Within r2SCAN with spin–orbit coupling, Sc2O2Te (space group I4/mmm) (remark: The undoped crystal's own electrons and holes change the coefficient by 10 μV/K or more up to 10¹⁹ per cm³ at 600 K and up to 10²⁰ at 900 K, and the second set's often at heavier doping and lower temperature too. Those values hang on the gap, and on giving electrons and holes the same relaxation time. r2SCAN usually makes a gap too narrow. HSE06 gives these bands a gap of 0.55 eV) is found to have an undoped electrical conductivity over relaxation time along the a axis at 300 K of 0.016 ×10¹⁸ per Ω m s, an undoped electrical conductivity over relaxation time along the a axis at 600 K of 1.2 ×10¹⁸ per Ω m s, an undoped electrical conductivity over relaxation time along the a axis at 900 K of 5.6 ×10¹⁸ per Ω m s, a relaxation-time-normalized electrical conductivity of the undoped crystal parallel to the c axis at 300 K of 0.00062 ×10¹⁸ per Ω m s, a relaxation-time-normalized electrical conductivity of the undoped crystal parallel to the c axis at 600 K of 0.037 ×10¹⁸ per Ω m s and a relaxation-time-normalized electrical conductivity of the undoped crystal parallel to the c axis at 900 K of 0.16 ×10¹⁸ per Ω m s.
C7H9ClN4O2 (space group P-1) was studied in r2SCAN+rVV10, where its shear modulus G equals 5.8 GPa, its E equals 15.3 GPa, its negative ratio of transverse to axial strain equals 0.32, its ρ_calc equals 1.68 g/cc, its bulk modulus equals 13.9 GPa and its Ranganathan–Ostoja-Starzewski anisotropy index equals 4.5.
Within DFT-r2SCAN, ordered Cs₀.₅K₀.₅BiO₂ (space group No. 5) is found to have a shortest Bi–O bond length of 2.08 angstrom, a shortest K–O bond length of 2.81 angstrom and a shortest Cs–O bond length of 2.90 angstrom.
BaSnV2O8 (space group P-3) was studied in DFT-r2SCAN, where its electron occupation of the 5p subshell per barium atom equals 5.9, its normalized first moment of the occupied Ba 5p projected density of states about the VBM equals -10.10 eV, its electron occupation of the 5s subshell per tin atom equals 0.5, its normalized first moment of the occupied Sn 5s projected density of states about the VBM equals -6.32 eV, its electron occupation of the 5p subshell per tin atom equals 0.8 and its normalized first moment of the occupied Sn 5p projected density of states about the VBM equals -3.98 eV.
O substituting for F in barium hexafluorostannate (space group No. 148) was studied in r2SCAN with HSE06 band edges, where its spectral width of the emission at T = 300 K (h⁺ capture, initial q = -1) equals 0.75 eV.
ordered In₀.₅Al₀.₅BO₃ (space group No. 148) (at 300 K) was studied in DFT-r2SCAN, where its 50% thermal conductivity accumulation frequency equals 91 1/cm and its 90% thermal conductivity accumulation frequency equals 305 1/cm.
The Te self-interstitial in MgBaTe₂ (space group No. 62) was studied in DFT-HSE06 (remark: further charges may be stable), where its charge-state transition level (2−/0) referenced to the VBM equals 1.65 eV and its charge-state transition level (2−/0) under the CBM equals 0.30 eV.
Within r2SCAN+U, pyrochlore Ni₂Hg₂OF₆ is found to have a shear modulus G of 33.7 GPa, an E of 92.3 GPa, a negative ratio of transverse to axial strain of 0.37, a ρ_calc of 7.74 g/cc, a bulk modulus of 118 GPa and a Ranganathan–Ostoja-Starzewski anisotropy index of 0.01.
NiAs-type CrSb (space group P63/mmc) was studied in DFT-r2SCAN, where its net magnetization equals 0.00 μB per atom.
Within r2SCAN+rVV10, C₁₂H₁₄N₂O₃S (space group No. 2) is found to have an electron occupation of the 2p subshell per nitrogen atom of 3.7, a normalized first moment of the occupied N 2p projected density of states about the VBM of -4.92 eV, an electron occupation of the 3p subshell per sulfur atom of 1.3 and a normalized first moment of the occupied S 3p projected density of states about the VBM of -7.54 eV.
Mo2CrRuN4 (space group P-3m1) was studied in DFT-HSE06 (remark: doubtful: the cell is unstable against strain in DFT), where its bulk modulus K equals 339 GPa.
Fe₂Cu₃CaSb₂O₁₂ (space group No. 201) (at 300 K) was studied in r2SCAN+U, where its 50% thermal conductivity accumulation frequency equals 75 1/cm and its 90% thermal conductivity accumulation frequency equals 160 1/cm.
Within r2SCAN+rVV10, a-In₆Se₁₈Te₇₆ (remark: a learned potential made the glass) is found to have a volumetric mass density of 5.623 g/cc, an E of 20.724 GPa, a mean coordination number (MCN) of 2.463, a mean bond distance of 2.787 angstrom and a per-atom formation energy of 0.028 eV/atom.
Within HSE12s+SOC, CaLaTi2O6 (space group R32) is found to have a volume of 11.5 Å³ per atom.
Pd3SbAs (space group C2/m) was studied in DFT-r2SCAN, where its hyperbolic spectral bandwidth Δ(ħω) equals 0.00 eV and its interband ε2 averaged over 800–2500 nm equals 48.
Within r2SCAN with spin–orbit coupling, holes in NaGe₃P₃ (space group No. 26) is found to have a Seebeck coefficient S at T = 300 K and doping concentration 1e+18 cm⁻³ of 592 μV K⁻¹, a Seebeck coefficient S at T = 300 K and doping concentration 1e+19 cm⁻³ of 395 μV K⁻¹, a Seebeck coefficient S at T = 300 K and doping concentration 1e+20 cm⁻³ of 204 μV K⁻¹ and a Seebeck coefficient S at T = 300 K and doping concentration 1e+21 cm⁻³ of 52 μV K⁻¹.
Within r2SCAN+rVV10, a-C₀.₉₅Si₀.₀₅ (3.284 g/cc) (remark: a learned potential made the glass; this method failed its lab check; its conductivities tend to be low) is found to have a κAF at 300 K of 2.11 W/mK and a thermal diffusivity at 300 K of 1.02 mm²/s.
GaZnTiHf (space group No. 119) was studied in DFT-r2SCAN, where its electron occupation of the 4s subshell per gallium atom equals 1.2, its centre of gravity of the occupied Ga 4s states with respect to the Fermi energy equals -6.99 eV, its electron occupation of the 4p subshell per gallium atom equals 2.8 and its centre of gravity of the occupied Ga 4p states with respect to the Fermi energy equals -2.89 eV.
Bi₆PtNi₂ (space group No. 162) was studied in r2SCAN+rVV10, where its electron occupation of the 6p subshell per bismuth atom equals 3.2 and its centre of gravity of the occupied Bi 6p states with respect to the Fermi energy equals -2.97 eV.
A H interstitial in a-O₀.₆₆₆₇Sn₀.₃₃₃₃ (mean over sites) was studied in DFT-HSE06 (remark: this method failed its lab check; a learned potential made the glass; only 1 of 6 sites gave a value), where its charge-state transition level (−/+) referenced to the VBM equals 2.93 eV and its charge-state transition level (−/+) under the CBM equals -0.55 eV.
Within DFT-r2SCAN, Y4PdSn8 (space group Pmm2) is found to have a σ_abs/V for a small spherical nanoparticle in water at λ = 400–700 nm of 15 μm²/μm³ and a σ_abs/V for a small spherical nanoparticle in water at λ = 700–1350 nm of 5.6 μm²/μm³.
Within r2SCAN+rVV10, TlSbCl₆ (space group No. 15) is found to have a Bader volume averaged over Tl sites of 31.1 Å3, a Bader volume averaged over Sb sites of 12.2 Å3 and a Bader volume averaged over Cl sites of 28.1 Å3.
C₈H₂₀O₄P₂Se₅ (space group No. 2) was studied in r2SCAN+rVV10, where its formation energy per atom equals -0.38 eV/atom.
a-Si₀.₄₉Al₀.₂₂B₀.₂₁Zn₀.₀₈O₁.₇₀₅ was studied in r2SCAN+rVV10 (remark: a learned potential made the glass), where its isochoric specific heat capacity from harmonic phonons at 100 K equals 0.275 kJ/(kg K), its isochoric specific heat capacity from harmonic phonons at 150 K equals 0.422 kJ/(kg K), its isochoric specific heat capacity from harmonic phonons at 200 K equals 0.547 kJ/(kg K), its isochoric specific heat capacity from harmonic phonons at 250 K equals 0.652 kJ/(kg K), its isochoric specific heat capacity from harmonic phonons at 300 K equals 0.740 kJ/(kg K) and its isochoric specific heat capacity from harmonic phonons at 400 K equals 0.875 kJ/(kg K).
GaEr (space group No. 63) was studied in DFT-r2SCAN, where its site-projected moment m(Er), neglecting 4f moments equals 0.08 μ_B.
C7H14F3O3STe2 (space group P-1) was studied in r2SCAN+rVV10, where its formation energy per atom equals -0.52 eV/atom.
NASICON-type NTP was studied in DFT-r2SCAN, where its rms atomic displacement of sodium per Cartesian direction at 298 K equals 0.141 angstrom, its rms atomic displacement of titanium per Cartesian direction at 298 K equals 0.066 angstrom, its rms atomic displacement of phosphorus per Cartesian direction at 298 K equals 0.067 angstrom and its rms atomic displacement of oxygen per Cartesian direction at 298 K equals 0.105 angstrom.
Within r2SCAN+rVV10, iridium ditelluride (space group No. 164) is found to have a calculated band-gap energy of 0.00 eV. In experiments on IrTe2 (C2/m), the band gap is 0 eV (a metal, no gap).
Within DFT-PBEsol, Cr₂Ti₂CN (space group No. 74) is found to have a bulk modulus K of 266 GPa.
a film of amorphous La₀.₆Ta₀.₄O₁.₉ on GaAs was studied in r2SCAN with hybrid band edges (remark: a learned potential made the glass; this method failed its lab check), where its conduction band offset Ec(La₀.₆Ta₀.₄O₁.₉) − Ec(GaAs) equals 2.02 eV and its valence band offset Ev(GaAs) − Ev(La₀.₆Ta₀.₄O₁.₉) equals 2.621 eV.
Within DFT (LDA), RbCl₃ (space group No. 166) is found to have a volume of 39.2 Å³ per atom.
Within DFT-r2SCAN, CsTmP₄O₁₂·6H₂O (space group No. 15) is found to have an electron band mass of 0.54 m_e.